crystal  space group  method  B0 [GPa]  measured
zircon-type O4ScV  -  DFT (r2SCAN)  165  bulk modulus 178 GPa (zircon, 300 K, high-pressure powder XRD)
C7H14AgF3O3S4Si  P21  r2SCAN+rVV10  11  -
Cu9Mg2Pr  P63/mmc  DFT (r2SCAN)  108  -
AuBiCa  F-43m  r2SCAN+rVV10  61  -
Ag5GaLi2  Pbam  DFT (r2SCAN)  76  -
NiP  Pbca  DFT (r2SCAN)  163  -
HfMoO4  I41/amd  r2SCAN+U  278  -
Br6CuHfLi  R3  SevenNet-0 (machine-learned potential)  7  -
PbIF  P4/nmm  r2SCAN+rVV10  27  -
ordered Mg0.8Hg0.2S  R3m  DFT (r2SCAN)  59  -
Cu2GePt3  Cmmm  DFT (PBEsol)  219  -
perovskite KNiF3  Pm-3m  B3LYP  79  bulk modulus 83.41 GPa (perovskite, 298 K, isothermal, ultrasonic pulse)